formula & space group & system & method & remark & result & experiment \\
\hline
4H-SiC, doped with 10^17.5 cm⁻³ Al and 10^17.2 cm⁻³ Sn, grown at 1950 °C with anion share 1 and 10^−1 bar of hydrogen & - & - & VASP (PBEsol with hybrid band edges) & hydrogen from H2 or its compound with the anion, whichever gives it the lower chemical potential & log10 of the hole concentration in cm⁻³ 15.55; thermal ionisation energy of the acceptor 0.354 eV; supersaturation of the dopant -0.00235 eV & - \\
ordered Mo$_{0.5}$W$_{0.5}$C & R$\bar{3}$m, #166 & - & DFT (r2SCAN) & - & V/N 10 Å³/atom & - \\
CaTi2O5 & Cmcm & - & DFT (r2SCAN) & - & V/N 15 Å³/atom & - \\
fcc lanthanum metal & - & +2% (001) biaxial strain & WC & - & electronic DOS in a window of about ±0.2 eV centered on the Fermi energy 1.825 states/eV per atom; average band velocity magnitude at E$_{F}$ 4.479 10⁵ m/s & - \\
In2GeAs2 & Imm2 & - & DFT (r2SCAN) & - & V/N 27 Å³/atom & - \\
sodium arsenide NaAs$_{3}$ & R$\bar{3}$m, #166 & - & DFT (r2SCAN) & doubtful: it includes the strain energy of another functional's geometry & formation energy per atom 0.3 eV atom⁻¹ & - \\
lutetium rhenium oxide Lu$_{2}$ReO$_{5}$ & C2/m, #12 & - & DFT (r2SCAN) & - & calculated band gap E$_{g}$ 1.7 eV & - \\
NiCrSbO$_{6}$ & P4$_{2}$nm, #102 & - & DFT (r2SCAN) & - & net magnetic moment μ 0.3 Bohr magnetons per atom & - \\
rock salt rubidium iodide & - & - & DFT (PBEsol) & without LO-TO splitting & highest phonon wavenumber at q = 0 (without LO–TO splitting) 74 cm^-1 & RbI (Fm-3m): highest zone-centre phonon 76 cm⁻¹ (film, far-infrared transmission) \\
platinum indium selenide Pt$_{2}$InSe$_{3}$ & P$\bar{3}$m1, #164 & - & DFT (r2SCAN) & - & net magnetic moment μ 0.0 Bohr magnetons per atom & - \\
chromous chloride & P2$_{1}$/m, #11 & - & r²SCAN+U+rVV10 & - & calculated minimum direct energy gap 2.20 eV & - \\
LaIr3 & R-3m & - & DFT (PBE) & - & V/N 19 Å³/atom & - \\
LiHg2S2I & Cmc21 & - & DFT (r2SCAN) & - & V/N 28 Å³/atom & - \\
intermetallic NaSrHg$_{2}$Sn$_{2}$ & P$\bar{6}$m2, #187 & - & DFT (r2SCAN) & - & ρ 7.65 g/cm^3; energy above the lowest-energy combination of other phases 3 meV atom⁻¹; cohesive energy per atom 2.16 eV atom⁻¹; density of states at the Fermi energy 0.40 per eV per atom & - \\
B2 TiRu & Pm$\bar{3}$m, #221 & +2% (110) biaxial strain & DFT (PBEsol) & - & lowest optical phonon frequency at Γ (imaginary shown as negative) 208.0 cm^-1; electron-phonon coupling strength λ 0.143; electronic mean free path at T = 300 K 32.14 nm & - \\
W & Im-3m & +2% biaxial strain in the (111) plane, other dimensions held & DFT (LDA) & - & in-plane ρλ product 8.147 10⁻¹⁶ Ω m²; bulk resistivity × MFP, c direction 7.862 10⁻¹⁶ Ω m²; E$_{strain}$ 27.81 meV atom⁻¹; average in-plane stress (tensile positive) 13.97 GPa & - \\
MoPb12S2 & R3m & - & r²SCAN+rVV10 & - & energy above the lowest-energy combination of other phases 45 meV atom⁻¹; density of states at the Fermi energy 0.49 per eV per atom & - \\
Dion–Jacobson CsBa$_{2}$Ta$_{3}$O$_{10}$ & - & - & DFT (r2SCAN) & - & incompressibility 98 GPa & - \\
Ag2Se & Fd-3m & - & DFT (PBE) & - & calculated minimum direct energy gap 2.32 eV & Ag2Se (P212121): band gap 0.08 eV (293 K) \\
B1 barium sulphide & - & - & hybrid DFT (HSE06) & - & calculated minimum direct energy gap 3.269 eV & smallest direct gap 3.94 eV (NaCl structure, 2 K, at X) \\
thorium rhodium boride ThRh$_{3}$B & P$\bar{6}$m2, #187 & - & DFT (r2SCAN) & - & formation energy per atom -0.7 eV atom⁻¹ & - \\
zinc blende boron monophosphide & F$\bar{4}$3m, #216 & +3% (001) biaxial strain & PBE0 & - & calculated minimum direct energy gap 4.588 eV & BP (F-43m): smallest direct gap 4.25 eV (film, photo- and electroreflectance) \\
Tm4Nb2O11 & Cm & - & DFT (PBE) & - & formation energy per atom -3.3 eV atom⁻¹ & - \\
cesium copper phosphide Cs$_{3}$Cu$_{3}$P$_{2}$ & R$\bar{3}$m, #166 & temperature: 300 & Boltzmann equation in PET-MAD, on a structure that the potential relaxed and DFT didn't & - & average phonon thermal conductivity at 300 K from Boltzmann transport with an ML potential 1.11 W m⁻¹ K⁻¹; κ$_{ph}$ at 300 K along the most thermally conductive direction, from the BTE using a machine learning potential (MLP) 1.13 W m⁻¹ K⁻¹; κ$_{L}$ along the lowest-κ direction at 300 K (MLIP, BTE) 1.07 W m⁻¹ K⁻¹; max/min LTC anisotropy at 300 K (MLIP-BTE) 1.06; MLIP-BTE average κ$_{lat}$ at 300 K with no isotope scattering 1.11 W m⁻¹ K⁻¹; phonon ⟨Γ/ω⟩ at 300 K (MLIP, BTE) 3.1 % & - \\
intermetallic PtAl$_{5}$ & P4/mmm, #123 & - & DFT (PBEsol) & without LO-TO splitting & highest phonon wavenumber at q = 0 (without LO–TO splitting) 317 cm^-1 & - \\
rhombohedral SbI3 & R-3 & sheet, 1 layer & PBE+D3(BJ) & - & energy of cleavage 0.2 J/m^2 & - \\
strontium carbonate & Ama2, #40 & - & DFT (r2SCAN) & - & V/N 14 Å³/atom & SrCO3 (Pnma): volume 12.76 Å³/atom (diffraction) \\
Ti$_{2}$CGe MAX phase & P6$_{3}$/mmc, #194 & - & DFT (LDA) & - & V/N 13 Å³/atom & - \\
thallium(I) selenite & C2/m, #12 & - & r²SCAN+rVV10 & - & ρ 7.32 g/cm^3; cohesive energy per atom 3.58 eV atom⁻¹ & - \\
Mg5Rh6Sb6 & Im-3m & - & a learned potential, quasi-harmonic to first order, on a structure that the potential relaxed and DFT didn't & - & direction-averaged linear CTE at 300 K (MLIP) 12.6 10⁻⁶/K; mean α$_{L}$ (ML potential, 300–1000 K) 13.1 10⁻⁶/K; Grüneisen parameter γ at 300 K (MLIP) 1.86; α$_{V}$ K$_{T}$ (300 K, ML potential) 3.89 MPa/K; MLIP-predicted coefficient of thermal expansion α$_{a}$ at 300 K 12.6 10⁻⁶/K; linear thermal expansion coefficient along the b axis at 300 K from a machine-learned potential 12.6 10⁻⁶/K & - \\
δ-TiH2 & Fm-3m & - & DFT (PBE) & - & electronic DOS in a window of about ±0.2 eV centered on the Fermi energy 0.588 states/eV per atom; average band velocity magnitude at E$_{F}$ 1.903 10⁵ m/s & - \\
magnesium beryllium vanadium oxide MgBe$_{2}$V$_{2}$O$_{8}$ & P$\bar{3}$, #147 & - & Slack's formula on r²SCAN's elastic constants & - & Slack-model lattice thermal conductivity κ$_{L}$ at 300 K 7.6 W m⁻¹ K⁻¹ & - \\